Computed values

Q: What does derived from AMSET without the carriers' screening of phonons (r2SCAN's bands fitted to HSE06's, with spin-orbit coupling), and from the phonons' Boltzmann equation (r2SCAN+rVV10) give for Nb3Sb2Te5 (I-43m) (temperature: 300)?
A: The p-type zT_max at 600 K with κ_lat extrapolated from 300 K is 0.65.

Q: What does HSE06 + SOC give for holes in CaZn3O4 (Amm2)?
A: The absolute Seebeck coefficient S(T = 900 K) at doping level N = 1e+18 cm⁻³ is 830 μV/K, the absolute Seebeck coefficient S(T = 900 K) at doping level N = 1e+19 cm⁻³ is 632 μV/K, the absolute Seebeck coefficient S(T = 900 K) at doping level N = 1e+20 cm⁻³ is 435 μV/K and the absolute Seebeck coefficient S(T = 900 K) at doping level N = 1e+21 cm⁻³ is 243 μV/K.

Task: estimate the r²SCAN result for SrNiAs2 (Cmcm).
Answer: crystal density 6.16 g/cm³, E_hull (compound itself excluded from the hull) -2 meV/atom, cohesion energy 3.85 eV atom⁻¹ and electronic density of states at the Fermi level N(E_F) 0.33 per eV per atom

Task: estimate the r²SCAN result for CuAlS2 (copper aluminium disulphide) (P-4m2) (at 300 K).
Answer: Λ_median of heat-carrying phonons 190 nm, median group velocity of heat-carrying phonons 3.1 km s⁻¹ and τ_median of heat-conducting phonons 43 ps

Q: What does AFQMC on cohesion (against r2SCAN) give for Mg2BeN2 (I4/mmm)?
A: The cohesive energy correction ΔE_coh from AFQMC is -0.09 eV atom⁻¹.

Task: estimate the OFR2 result for Pb2CdSnSe4 (R3m).
Answer: formation energy per atom -0.56 eV atom⁻¹

Q: What does r²SCAN give for MnMoN2 (Pbcm)?
A: The root-mean-square displacement of manganese atoms along a at 298 K is 0.085 Å, the root-mean-square displacement of manganese atoms along b at 298 K is 0.081 Å, the Mn c-axis RMS displacement at 298 K is 0.063 Å, the root-mean-square displacement of molybdenum atoms along a at 298 K is 0.042 Å, the root-mean-square displacement of molybdenum atoms along b at 298 K is 0.043 Å and the Mo c-axis RMS displacement at 298 K is 0.046 Å.

Q: What does r²SCAN give for Ag3OF2 (C2/m)?
A: The avg. Bader vol. (Ag) is 16.7 Å3, the avg. Bader vol. (O) is 11.0 Å3 and the avg. Bader vol. (F) is 11.8 Å3.

Q: What does r2SCAN+SOC give for the (10-10) surface of AgCuAl3 (P-3m1) (11.0 Å film)?
A: The work function is 4.57 eV.

Task: estimate the PBEsol result for zinc-blende AlAs (F-43m) (at 6 GPa) (remark: doubtful).
Answer: linear CTE α_avg (300 K) 1.092 10⁻⁶/K
As measured, AlAs (F-43m) at ambient pressure has a linear thermal expansion coefficient of 4.28 10⁻⁶/K (300 K, handbook value).

Task: estimate the r2SCAN+U result for Sr10CoFe4Mo5O30 (P1).
Answer: formation energy per atom -2.54 eV atom⁻¹

Task: estimate the r2SCAN+U result for the (001) surface plane of Ga2VMoO6 (C2/c) (terminated by 3 O over Ga).
Answer: surface energy 1.26 J m-2

Task: estimate the r²SCAN result for YCu2F6 (C2/m).
Answer: formation energy per atom -2.79 eV atom⁻¹

Task: estimate the r²SCAN result for Ca2Pt3AuSn4 (P-4m2).
Answer: formation energy per atom -0.72 eV atom⁻¹

Q: What does rSCAN give for Mg3Sr (Fm-3m)?
A: The cell volume per atom is 28.5 Å^3/atom.

Q: What does r²SCAN give for CaLaGa4 (Immm)?
A: The elastic stiffness constant C11 is 161 GPa, the elastic stiffness constant C12 is 38.4 GPa, the elastic stiffness constant C13 is 22.3 GPa, the elastic stiffness constant C22 is 143 GPa, the elastic stiffness constant C23 is 29.3 GPa and the elastic stiffness constant C33 is 96.5 GPa.